Calculated properties

Formula & Space group & System & Theory & Remark & Result & observed \\
\hline
caesium hexafluorotantalate & R-3m, rhombohedral & at the lattice parameters of RbTaF6 & r2SCAN meta-GGA & - & computed direct band gap 6.954 eV & - \\
indium(II) selenide & Pnnm, orthorhombic & - & r2SCAN meta-GGA & - & computed direct band gap 1.678 eV & InSe (rhombohedral, R3m): smallest direct gap 1.35 eV \\
scandium gallium nitride (ScGaN2) & P-3m1, trigonal & at the lattice parameters of ScAlN2 & AK13 & - & computed direct band gap 1.534 eV & - \\
potassium platinum sulfide (K2PtS2) & Immm, orthorhombic & under biaxial strain of +3% in the (010) plane, other dimensions fixed & M06 & - & computed direct band gap 3.973 eV & - \\
copper zinc iodide (Cu2ZnI4) & I-42m, tetragonal & - & GW (G0W0 from r2SCAN) & - & computed direct band gap 2.881 eV & Cu2ZnI4 (I-42m): band gap 3.1 eV (film, optical absorption) \\
HgSiN2 & I-42d, tetragonal & - & DD-RSH-CAM & - & computed direct band gap 2.638 eV & - \\
MgZn5Se2Te4 & P3m1, trigonal & (0001) plane strained biaxially by -1.2% & HSE06 hybrid DFT & - & computed direct band gap 1.622 eV; harmonic mean of the directional hole effective masses 0.355 mₑ; E_strain 2.710 meV atom⁻¹; average in-plane stress (σxx + σyy)/2 (tensile > 0) -1.226 GPa & - \\
rubidium lithium cadmium sulfide (RbLiCdS2) & C2/m, monoclinic & (010) slab, 8.4 Å thick & HISS & - & computed direct band gap 3.229 eV & - \\
MgAg2SiTe4 & I-42m, tetragonal & under biaxial strain of -3% in the (100) plane, other dimensions fixed & HSE06 hybrid DFT & - & computed direct band gap 1.520 eV; E_strain 16.98 meV atom⁻¹; average in-plane stress (σxx + σyy)/2 (tensile > 0) -3.087 GPa & - \\
scandium aluminum nitride (Sc3Al2N5) & R-3m, rhombohedral & under biaxial strain of +3% in the (0001) plane, other dimensions fixed & HSE06 hybrid DFT & - & computed direct band gap 2.920 eV; E_strain 32.46 meV atom⁻¹; average in-plane stress (σxx + σyy)/2 (tensile > 0) 16.18 GPa & - \\
lutetium titanium tantalum oxide (LuTiTaO6) & P-31c, trigonal & - & PBEsol+U & - & computed direct band gap 3.626 eV & - \\
Hf3ZrO8 & P-4m2 & -0.75% biaxial strain in the (100) plane & GGA-PBEsol & - & computed direct band gap 4.295 eV & - \\
wurtzite magnesium telluride & P63mc, hexagonal & -1.5% uniaxial strain parallel to [11-20] & r2SCAN0 & - & computed direct band gap 4.374 eV; E_strain 0.885 meV atom⁻¹; uniaxial tensile stress (negative in compression) -0.605 GPa & unstrained MgTe (β, wurtzite, P63mc): band gap 3.49 eV (direct) \\
sodium calcium lanthanum bromide (NaCaLaBr6) & P3, trigonal & (11-20) plane strained biaxially by -2.25% & SCAN0 & - & computed direct band gap 5.945 eV & - \\
Pb4Zr3O10 & I4/mmm & - & LDA (VWN) & - & computed direct band gap 2.082 eV & - \\
C2H12F6N2Si & C2/c & - & HSE06+D3(BJ) & - & computed direct band gap 9.100 eV & - \\
Ba4SbTe2I & I4/mmm, tetragonal & - & HSE06 hybrid DFT & - & computed direct band gap 1.278 eV & - \\
TiSi3C4 & R3m, rhombohedral & at 16 GPa & r2SCAN+rVV10 & - & computed direct band gap 1.797 eV & - \\
barium lanthanum sodium sulfide (BaLaNaS3) & Cmcm, orthorhombic & - & B3LYP & - & computed direct band gap 3.678 eV & - \\
lithium thallium gallium sulfide (Li2TlGaS4) & I-4, tetragonal & at the lattice parameters of Li2TlGaSe4 & HSE06 hybrid DFT & - & computed direct band gap 2.464 eV & - \\
aluminum(III) oxide & P63/mmc, hexagonal & at 4 GPa & DD-r2SCANH & - & computed direct band gap 8.200 eV & Al2O3 (R-3c) at ambient pressure: band gap 9.0 eV \\
Ca2MgTeO6 & C2/m, monoclinic & - & DD-RSH-CAM & - & computed direct band gap 6.946 eV & - \\
gold silver oxide (AuAgO2) & Pmna, orthorhombic & - & GGA-PBEsol & doubtful: the gap is so narrow that the bands may be crossed or inverted & computed direct band gap 0.344 eV & - \\
Ca2CdBi2 intermetallic & Cmc21, orthorhombic & - & HSE06 hybrid DFT & - & computed direct band gap 0.388 eV; harmonic mean of the directional hole effective masses 0.073 mₑ & - \\
Cd6Se4TeS & Cm, monoclinic & at the lattice parameters of Hg6Se4TeS & GGA-PBEsol & - & computed direct band gap 0.210 eV & - \\
Mg2Cd6S5Se3 & P3m1 & on the lattice of Mg2Zn6S5Se3 & r2SCANh & - & computed direct band gap 2.233 eV & - \\
Ba3As2O8 & R-3m, rhombohedral & at the lattice parameters of Ba3V2O8 & DD-r2SCANH+SOC & - & computed direct band gap 8.182 eV & - \\
MgGeIn2Ga2O8 & Cm & - & GGA-PBEsol & - & computed direct band gap 1.982 eV & - \\
K2TlVSe4 & I-42m & +1% uniaxial strain along [001] & LAK & - & computed direct band gap 1.633 eV & - \\
Al3GaC2O2 & Fmm2, orthorhombic & -0.8% uniaxial strain parallel to [010] & r2SCAN meta-GGA & - & computed direct band gap 1.733 eV & - \\
K5AgO2Se & P4/mmm, tetragonal & +1% uniaxial strain parallel to [001] & HISS & - & computed direct band gap 3.365 eV; harmonic mean of the directional hole effective masses 1.602 mₑ & - \\
lanthanum silver cadmium antimonide (LaAgCdSb2) & P3m1, trigonal & at 2 GPa & HSE06 hybrid DFT & - & computed direct band gap 1.073 eV & - \\